When TaNi$_3$ (space group P2$_1$/m, no. 11) is calculated with DFT (PBEsol), the formation energy is -0.4 eV/atom. When CsICl$_2$ (01$\bar{1}$2) grown on Ba$_3$Nb$_2$O$_8$ (01$\bar{1}$2), fit 3 is calculated with r²SCAN+rVV10 with HSE06 band edges, the valence offset (film less substrate) is 0.515 eV and the conduction offset (film less substrate) is -2.47 eV. As measured, ZnSiAs2 (I-42d) has a thermal conductivity of 0.14 W/(cm K) (300 K) and a thermal conductivity of 14 W/(m K) (300 K). When chalcopyrite zinc silicon diarsenide (space group I$\bar{4}$2d, no. 122) is calculated with r2SCAN meta-GGA, the lowest optical phonon at the zone centre (negative if imaginary) is 81.23 cm⁻¹, the mean lattice thermal conductivity at 300 K is 21.89 W/(m K), the lattice thermal conductivity across the c axis at 300 K is 21.92 W/(m K), the lattice thermal conductivity along the c axis at 300 K is 21.83 W/(m K) and the mean lattice thermal conductivity at 300 K with a single isotope of each element is 22.78 W/(m K). We ran HSE06 hybrid DFT on a Ca monovacancy (V$_{Ca}$) in Ca$_4$SiN$_4$ (space group P2$_1$/c, no. 14) (atomic position 4e: 0.35, 0.65, 0.23) and found that its transition level above valence band (-1/-2) is 1.04 eV and its transition level below conduction band (-1/-2) is 1.42 eV. We ran HSE06 hybrid DFT on K2U2TiTe6 (space group C2/m) and found that its calculated least direct gap is 0.66 eV. We ran r2SCAN meta-GGA on Ti$_6$RhCu(100) surface (space group I4/mmm, no. 139) (film thickness 8.5 Å) and found that its surface energy is 2.0 J/m2. We ran HSE06 hybrid DFT on AgAl$_4$ (space group R$\bar{3}$m, no. 166) (under uniaxial strain of -3.6% in the [1$\bar{1}$00] direction) and found that its density of states within about 0.2 eV of the Fermi level is 0.260 states/eV per atom, its energy relative to the unstrained cell is 9.578 meV/atom and its uniaxial stress, positive in tension is -5.362 GPa. When La$_2$AuGaAl$_6$(100) surface (space group P4mm, no. 99) (terminated by LaAuAl$_3$ over LaGaAl$_3$ and, on the other side, terminated by LaGaAl$_3$ over LaAuAl$_3$) is calculated with r2SCAN meta-GGA, the mean surface energy is 1.10 J/m² and the mean tensile surface stress averaged over directions is 1.6 N/m. When FeS$_2$ (100) on InGaP$_2$ (001) [zincblende (100)] is calculated with r²SCAN+rVV10, the shortest distance across is 2.37 Å. We ran DFT (PBEsol) on InGa$_3$PSb$_2$As (space group Pmm2, no. 25) and found that its volume is 26 Å³/atom. Experiment gives MnSb2 (Pnnm) an ordered moment of 2.7 μB (for Mn, 4 K, powder neutron diffraction). We ran r2SCAN meta-GGA on manganese diantimonide (space group I4/mcm, no. 140) and found that its largest atomic moment is 3.89 μB, its magnetisation is 0.00 T, its size of the spin polarisation at Fermi level is 0.00 % and its lead of parallel spins over the best other order is -63 meV per magnetic atom. We ran r²SCAN+rVV10 with HSE06 band edges on a bromine substitutional on arsenic in zinc-blende InAs (space group F-43m) and found that its transition level above valence band (+2/+1) is 0.41 eV, its transition level below conduction band (+2/+1) is 0.01 eV, its transition level above valence band (+1/0) is 0.42 eV and its transition level below conduction band (+1/0) is 0.00 eV. When Sc2PTe (space group P63/mmc) is calculated with r2SCAN meta-GGA, the resistivity times mean free path along worst axis is 218 ×10⁻¹⁶ Ω m². When dolomite-type SrMg(CO$_3$)$_2$ is calculated with HSE06 hybrid DFT, the calculated band gap is 7.1 eV. We ran r2SCAN meta-GGA on aluminium tantalate (space group Cmmm, no. 65) and found that its calculated band gap is 2.4 eV. When Ba2PtH6 (space group Cmce) is calculated with r2SCAN meta-GGA, the hole mass (along c) is 0.38 m_e, the hole mass (along b) is 0.39 m_e and the hole mass (along a) is 37 m_e. When ZrNiP (space group P6$_3$/mmc, no. 194) is calculated with r2SCAN meta-GGA, the elastic constant (C11) is 362 GPa, the elastic constant (C12) is 167 GPa, the elastic constant (C13) is 97.7 GPa, the elastic constant (C33) is 265 GPa and the elastic constant (C44) is 107 GPa. We ran r2SCAN meta-GGA on ThRu$_2$Be$_2$(111) surface (space group Fddd, no. 70) and found that its surface energy is 1.6 J/m2. When In-site Cr (Cr$_{In}$) in In$_6$WO$_{12}$ (space group R$\bar{3}$, no. 148) is calculated with DD-RSH-CAM, the transition level above valence band (+3/+2) is 1.01 eV, the transition level below conduction band (+3/+2) is 3.68 eV, the transition level above valence band (+2/+1) is 1.27 eV, the transition level below conduction band (+2/+1) is 3.42 eV, the transition level above valence band (+1/0) is 1.67 eV and the transition level below conduction band (+1/0) is 3.03 eV. We ran r2SCAN meta-GGA on LaCuGa$_5$ (space group P4/mmm, no. 123) and found that its resistivity times mean free path along worst axis is 14.9 ×10⁻¹⁶ Ω m². We ran r²SCAN + spin-orbit coupling on BiCuS$_2$ (space group Pnma, no. 62) (remark: The undoped crystal's own electrons and holes change the coefficient by 10 μV/K or more up to 10¹⁹ per cm³ at 600 K and up to 10²⁰ at 900 K, and the second set's often at heavier doping and lower temperature too. Those values, of which some even have their sign reversed, hang on the gap, and on giving electrons and holes the same relaxation time. r2SCAN usually makes a gap too narrow) and found that its undoped conductivity over relaxation time (a, 300 K) is 0.00011 ×10¹⁸ per Ω m s, its undoped conductivity over relaxation time (a, 600 K) is 0.078 ×10¹⁸ per Ω m s, its undoped conductivity over relaxation time (a, 900 K) is 0.91 ×10¹⁸ per Ω m s, its undoped conductivity over relaxation time (b, 300 K) is 6.5e-05 ×10¹⁸ per Ω m s, its undoped conductivity over relaxation time (b, 600 K) is 0.042 ×10¹⁸ per Ω m s and its undoped conductivity over relaxation time (b, 900 K) is 0.51 ×10¹⁸ per Ω m s. We ran r2SCAN meta-GGA on TiVO$_4$ (space group C2/m, no. 12) and found that its net magnetic moment is 0.2 μB/atom. We ran r2SCAN meta-GGA on Sc6SnSe4 (space group Cmcm) and found that its net magnetic moment is 0.0 μB/atom. When cadmium(II) telluride (space group Pbca, no. 61) is calculated with HSE06 with spin-orbit coupling, the excess of the least direct gap over the band gap by HSE06 with spin-orbit coupling is 0.00 eV and the narrowing of HSE06's band gap by spin-orbit coupling is 0.26 eV. When FeCo15Ni4 (space group P4/mmm) is calculated with r2SCAN meta-GGA, the nearest neighbours (Co–Ni) is 2.45 Å, the nearest neighbours (Co–Co) is 2.46 Å and the nearest neighbours (Fe–Co) is 2.48 Å. When Cs$_2$Ba(SeO$_3$)$_2$ (space group R$\bar{3}$m, no. 166) is calculated with r2SCAN meta-GGA, the distance to the next valence band is 0.12 eV. We ran r2SCAN meta-GGA on ordered Hf$_{0.25}$Ti$_{0.75}$N(201) surface (space group Cmmm, no. 65) and found that its work function is 2.5 eV. When cubic perovskite lanthanum cobalt oxide is calculated with r2SCAN meta-GGA (remark: the crystal is unstable), the energy given off on taking up O2 is 1.44 eV per molecule. We ran r2SCAN meta-GGA on YMgZnGa (space group F-43m) and found that its elastic constant (C11) is 107 GPa, its elastic constant (C12) is 43.5 GPa and its elastic constant (C44) is 42.0 GPa. We ran r2SCAN meta-GGA on MgZrIr (space group Pnma, no. 62) and found that its states at the Fermi level per eV per atom of its element (Zr 4d) is 0.74 and its states at the Fermi level per eV per atom of its element (Ir 5d) is 0.35. When trititanium tetranitride (space group Pm$\bar{3}$m, no. 221) is calculated with r2SCAN meta-GGA, the net magnetic moment is 0.1 μB/atom. As measured, ZnTe (F-43m) has a longitudinal speed of sound of 3.8 km/s (298 K) and a Debye temperature of 225 K (cubic, single crystal). When ZnTe (space group F-43m) is calculated with optB88-vdW, the longitudinal speed of sound is 3.67 km/s, the transverse speed of sound is 1.99 km/s and the Debye temperature is 213 K.